SrOs2O6 [P-31m] by r2SCAN-L → volume per atom 14.1 Å³/atom
Al1 Ru4 Sc1 Zr2 [R-3m] by r2SCAN → volume per atom 16.0 Å³/atom
Au3SiF7 [Cm] by PBEsol → volume per atom 18.1 Å³/atom
Fr2TlScBr6 [Fm-3m] by r2SCAN+rVV10 → volume per atom 38.1 Å³/atom
Ge1 Si2 Ti2 [Immm] by LAK → volume per atom 15.6 Å³/atom
Ir1 S1 Sb1 [Pca2_1] by rev-vdW-DF2 → volume per atom 18.8 Å³/atom [measured: volume = 18.23 Å³/atom (diffraction)]
Fe1 Ga1 Mn1 Ti1 [F-43m] by r2SCAN → volume per atom 13.7 Å³/atom
Ga3 Mg2 Pd1 [P6_3/mmc] by r2SCAN → volume per atom 16.8 Å³/atom
Cd4Zn3S7 [R3m] by PET-OMat-S (machine-learned potential) → volume per atom 23.5 Å³/atom
Ge1 Pd2 [P4/nmm] by r2SCAN → volume per atom 15.5 Å³/atom
Cl4 K1 Rb1 Ru1 S2 [I-4m2] by r2SCAN → volume per atom 25.9 Å³/atom
Co1 Mg5 Ni2 O8 [P4/mmm] by r2SCAN (remark: not the ground state) → volume per atom 9.3 Å³/atom
SmTiGe [P4/nmm] by r2SCAN → volume per atom 22.0 Å³/atom [measured: volume = 21.45 Å³/atom (diffraction)]
ordered SrSe0.25Te0.5S0.25 [Cmmm] by PET-OMat-S (machine-learned potential) → volume per atom 34.0 Å³/atom
Pb1 S2 [P-3m1] by HSE06+D3 → volume per atom 22.8 Å³/atom
Cu2PdSn [R3m], at 2.5 GPa by CHGNet 0.3.0 (machine-learned potential) → volume per atom 14.9 Å³/atom
Cu1 Ni1 Pd2 [P4/mmm] by r2SCAN → volume per atom 13.1 Å³/atom
Ga2Al2NP3 [P3m1], +3% uniaxial strain along [0001] by PBEsol → volume per atom 18.0 Å³/atom
Lu8 O32 Ti1 Y7 [P1] by r2SCAN → volume per atom 12.3 Å³/atom
ZnNbVO6 [Cm], -1% uniaxial strain along [100] by PET-OMat-S (machine-learned potential) → volume per atom 12.2 Å³/atom
Ge5 Nb3 [C2] by r2SCAN → volume per atom 16.3 Å³/atom
Ca5 La1 Sr4 [P4/mmm] by r2SCAN → volume per atom 47.9 Å³/atom
Be1 Hf3 N1 [Cmcm] by r2SCAN → volume per atom 15.4 Å³/atom
CdBeSSe [Pmn21] by PET-OMat-S (machine-learned potential) → volume per atom 21.3 Å³/atom